CuZrP2 [P4/nmm], at 6 GPa; MN12-SX; calculated band gap 0.00 eV
NbSe2Cl2, sheet, -1% uniaxial strain in its plane, at right angles to a shortest lattice vector; HSE12; calculated band gap 2.51 eV
CuHg(SeO$_3$)$_2$ [P2$_1$/c], r2SCAN-optimized structure; r2SCANh; calculated band gap 3.18 eV
intermetallic V$_6$Mn$_5$Co [Immm]; r²SCAN; calculated band gap 0.00 eV
Sr6Ca7 [R-3m]; r²SCAN; calculated band gap 0.00 eV
Al$_2$SSe$_2$ [Imm2]; r²SCAN; calculated band gap 2.75 eV
nickel hexathiohypodiphosphate [C2/m]; r2SCAN0; calculated band gap 4.42 eV [lab value: band gap = 1.6 eV]
CaMnCl4 [P2/m, #10]; HSE; calculated band gap 5.14 eV